With r2SCAN0, we obtain for ceria (CeO2) in Fm-3m (structure relaxed at the r²SCAN level) a calculated band gap of 4.55 eV. Experiment gives it a band gap of 3.2 eV (fluorite, single crystal, UV-visible absorption).

Calculations on Cs2BeTiS4 in Fddd with r2SCAN+rVV10 yield a shortest Be–S bond length of 2.15 Å, a shortest Ti–S bond length of 2.24 Å and a shortest Cs–S bond length of 3.53 Å.